When tetragonal Sc₂Au₂CuAg intermetallic (I4/mmm, No. 139) is calculated with r2SCAN meta-GGA, the volume per atom is 17.5 Å³/atom.
We ran r2SCAN meta-GGA on orthorhombic Mg₂Ni₂Ge (magnesium nickel germanide) (Immm, No. 71) and found that its volume per atom is 15.1 Å³/atom.
When LaCu2InGe (P4/nmm) is calculated with r2SCAN meta-GGA, the volume per atom is 19.6 Å³/atom.
We ran DFT-LDA on tetragonal BaRuB (barium ruthenium boride) (P4/nmm, No. 129) and found that its volume per atom is 24.6 Å³/atom.
When triclinic BaNi₇Co₆O₁₈ (barium nickel cobalt oxide) (P1̄, No. 2) is calculated with r2SCAN+U, the volume per atom is 9.8 Å³/atom.
When tetragonal Zr₂Pd₉Ge (zirconium palladium germanide) (P4/mmm, No. 123) is calculated with r2SCAN meta-GGA, the volume per atom is 15.6 Å³/atom.
We ran r2SCAN meta-GGA on monoclinic Ca₂Co₂As₂N (C2/m, No. 12) and found that its volume per atom is 16.9 Å³/atom.
We ran r2SCAN+rVV10 on orthorhombic MnTiTe₂ (manganese titanium telluride) (Pbcn, No. 60) and found that its volume per atom is 23.7 Å³/atom.
When monoclinic ordered In₀.₇₅Ga₀.₂₅P₀.₇₅Sb₀.₂₅ (Pm, No. 6) is calculated with AM05, the volume per atom is 26.3 Å³/atom.
When tetragonal InGaAlBP₄ (I4̄, No. 82) is calculated with PET-MAD-S 1.6 (machine-learned potential), the volume per atom is 19.0 Å³/atom.
When monoclinic ordered BeZnTe₀.₅S₁.₅ (Cm, No. 8) is calculated with r2SCAN meta-GGA, the volume per atom is 18.8 Å³/atom.
In the lab, UO3 (Pm-3m) shows a volume of 17.82 Å³/atom (diffraction). When UO3 (P212121) is calculated with r2SCAN meta-GGA, the volume per atom is 13.5 Å³/atom.
When NiV2O6 (P-1) is measured, the volume is 10.88 Å³/atom (diffraction). When triclinic NiV₂O₆ is calculated with r2SCAN+U, the volume per atom is 10.9 Å³/atom.
Experiment gives LuH2O2Cl (P21/m) a volume of 11.46 Å³/atom (140 K, diffraction). When monoclinic LuH₂O₂Cl (P2₁/m, No. 11) is calculated with PET-MAD-S 1.6 (machine-learned potential), the volume per atom is 11.4 Å³/atom.
We ran vdW-DF2 on rhombohedral HfVSnS₆ (hafnium vanadium tin sulfide) (R3, No. 146) and found that its volume per atom is 24.0 Å³/atom.
When SrCa3Pt2Pd (R-3m) (R-3m order with 50% unlike pairs) is calculated with PET-OMat-S (machine-learned potential), the volume per atom is 25.6 Å³/atom.
As measured, SrSmCuS3 (Pnma) has a volume of 22.40 Å³/atom (298 K, diffraction). We ran r2SCAN meta-GGA on SrSmCuS3 (Pnma) and found that its volume per atom is 22.6 Å³/atom.
When YSc6InN8 (Cmmm) is calculated with r2SCAN meta-GGA, the volume per atom is 12.0 Å³/atom.
We ran r2SCAN+U+rVV10 on Ga2VCl8 (C2/c) and found that its volume per atom is 25.1 Å³/atom.
When monoclinic CuAl₃ intermetallic (C2/c, No. 15) is calculated with DFT (PBEsol), the volume per atom is 14.7 Å³/atom.
We ran OFR2 on CeRu4P12 (Im-3) and found that its volume per atom is 15.3 Å³/atom.
Measurements on AuSn (P63/mmc) find a volume of 22.35 Å³/atom (diffraction). We ran r2SCAN meta-GGA on monoclinic AuSn intermetallic (P2₁/m, No. 11) and found that its volume per atom is 22.1 Å³/atom.
When Ga2GeS (I-42d) is calculated with r2SCAN meta-GGA, the volume per atom is 22.1 Å³/atom.
We ran r2SCAN meta-GGA on cubic Mg₃MnNi₂ intermetallic (Fd3̄m, No. 227) and found that its volume per atom is 15.7 Å³/atom.
When monoclinic MnCrIr₂ intermetallic (P2/m, No. 10) is calculated with PET-OMat-S (machine-learned potential), the volume per atom is 12.9 Å³/atom.
When orthorhombic Sc₆NiPd₂Zn₃ intermetallic (Cmmm, No. 65) is calculated with PET-OMat-S (machine-learned potential), the volume per atom is 18.1 Å³/atom.
When trigonal Ba₃U₂NpO₉ (barium uranium neptunium oxide) (P3̄m1, No. 164) is calculated with r2SCAN+U, the volume per atom is 17.7 Å³/atom.
We ran r2SCAN+rVV10 on trigonal ordered TlYTe₁.₅Se₀.₅ (P3m1, No. 156) and found that its volume per atom is 32.7 Å³/atom.
When tetragonal ordered Ta₂W₀.₅Mo₀.₅ (P4/mmm, No. 123) is calculated with DFT (PBEsol), the volume per atom is 16.8 Å³/atom.
We ran r2SCAN meta-GGA on Ca3PbGa4O10 (P1) and found that its volume per atom is 12.5 Å³/atom.
When CuAgSbO3 (Pc) (at 2.5 GPa) is calculated with r2SCAN+D3(BJ), the volume per atom is 12.7 Å³/atom.
When orthorhombic Mn₂NiPtSi₂ (manganese nickel platinum silicide) (Pmc2₁, No. 26) is calculated with r2SCAN meta-GGA, the volume per atom is 13.2 Å³/atom.